Computed values

Q: What does HSE06 give for a neutral S-on-Sn antisite in a sheet of SnS2 (36-atom cell)?
A: The calculated widest band gap in the vicinity of the Fermi level is 2.112 eV and the calculated HOMO-LUMO gap is 2.112 eV.

Task: estimate the HSE06 result for stishovite (SiO2).
Answer: calculated widest band gap in the vicinity of the Fermi level 7.492 eV and calculated HOMO-LUMO gap 7.492 eV
As measured, SiO2 (P42/mnm) has an optical gap of 8.75 eV (single crystal, 290 K, optical absorption threshold).